Q: What does PBE0 give for C3 F6 K2 O4 (C2/m)?
A: The net magnetization is 0.0 μB per atom.

Q: What does PET-MAD-S 1.6 (machine-learned potential) give for Ga1 Mo2 (P6<sub>3</sub>/mmc)?
A: The volume per atom is 15 A^3/atom.

Task: estimate the HSE result for Be1 F1 H1 O1 (Pmn2<sub>1</sub>).
Answer: calculated electronic band gap 7.8 eV

Q: What does GW (G0W0 from PBEsol) give for calcite-type aluminum orthoborate (R-3c)?
A: The calculated electronic band gap is 8.6 eV.

Q: What does GGA-PBEsol give for B2 ScRu (Pm-3m) (-1% biaxial strain parallel to (001))?
A: The volume per atom is 16 A^3/atom.
When unstrained ScRu (Pm-3m) is measured, the volume is 16.43 Å³/atom (diffraction).

Task: estimate the r²SCAN result for TaMn6Ir6 (I4/mmm).
Answer: net magnetization 0.0 μB per atom

Q: What does r²SCAN give for Ca1 O4 Pd3 (Pm-3n)?
A: The net magnetization is 0.0 μB per atom.

Q: What does rev-vdW-DF2 give for InPS4 (I-4)?
A: The net magnetization is 0.0 μB per atom.